{"formula": "BaLi2Ge(0 1 1) slab", "sg": "Pmmn, No. 59", "xc": "GGA-PBE", "electron work function [eV]": 2.01}
{"formula": "BiRhSc", "sg": "F-43m, No. 216", "xc": "r²SCAN+rVV10", "cell volume per atom [Å³ per atom]": 21.7}
{"formula": "Cs2ScGaBr6", "sg": "Fm-3m", "xc": "HSE06", "theoretical minimum vertical gap between the valence and conduction bands [eV]": 3.33}
{"formula": "scheelite VLuO4(0 0 1) slab", "case": "8.2 Å thick", "xc": "GGA-PBEsol", "specific surface energy [J m-2]": 0.77}
{"formula": "Ag2Sc", "sg": "I4/mmm, No. 139", "xc": "r²SCAN with the coupling to phonons", "linear specific heat coefficient at the r2SCAN level [mJ/(mol K²)]": 2.91}
{"formula": "CsHI2", "sg": "I4/mcm", "xc": "r²SCAN", "dn_avg/dP [10⁻³ per GPa]": 78.10, "maximum stress-optic coefficient [per TPa]": 55.4, "maximum M2 (longitudinal acoustic mode) [10⁻¹⁵ s³/kg]": 112.75, "maximum Brillouin figure of merit n⁷p²/(ρv) [10⁻⁹ m² s/kg]": 829.7}
{"formula": "orthorhombic Bi2Se3", "xc": "r²SCAN+D4", "theoretical E_gap [eV]": 1.29, "experiment": "Bi2Se3 (tetradymite, R-3m): band gap 0.27 eV (298 K)"}
{"formula": "Pt2La", "sg": "Fd-3m, No. 227", "case": "at the lattice parameters of YPt2", "xc": "WC", "near-Fermi-level density of states (DOS, window half-width ≈ 0.2 eV) [states/eV per atom]": 0.366}
{"formula": "Ta7Cs8SbF48", "sg": "R3, No. 146", "xc": "r²SCAN, of the electrons alone, at long wavelengths", "refr. index": 1.430, "birefringence δ": 0.003}
{"formula": "Ni10Na3O20", "sg": "P-1, No. 2", "xc": "r²SCAN+rVV10", "bulk elastic modulus [GPa]": 69}
{"formula": "fcc Co", "xc": "GGA-PBE", "near-Fermi-level density of states (DOS, window half-width ≈ 0.2 eV) [states/eV per atom]": 1.184, "mean magnitude of the group velocity on the Fermi surface [10⁵ m/s]": 3.708, "spin polarisation in the vicinity of the Fermi level [%]": -73.46, "Hill shear modulus [GPa]": 104.9, "polycrystalline Young's modulus (Hill) [GPa]": 271.2, "elastic stiffness c11 [GPa]": 300.8, "experiment": "Young's modulus 199.7 GPa (β (fcc), 298 K), C11 225 GPa (298 K); Co (P63/mmc): shear modulus 76.5 GPa"}
{"formula": "Ga2Hf", "sg": "Imma, No. 74", "xc": "r²SCAN", "bulk resistivity at room temperature [micro-ohm cm]": 23.0}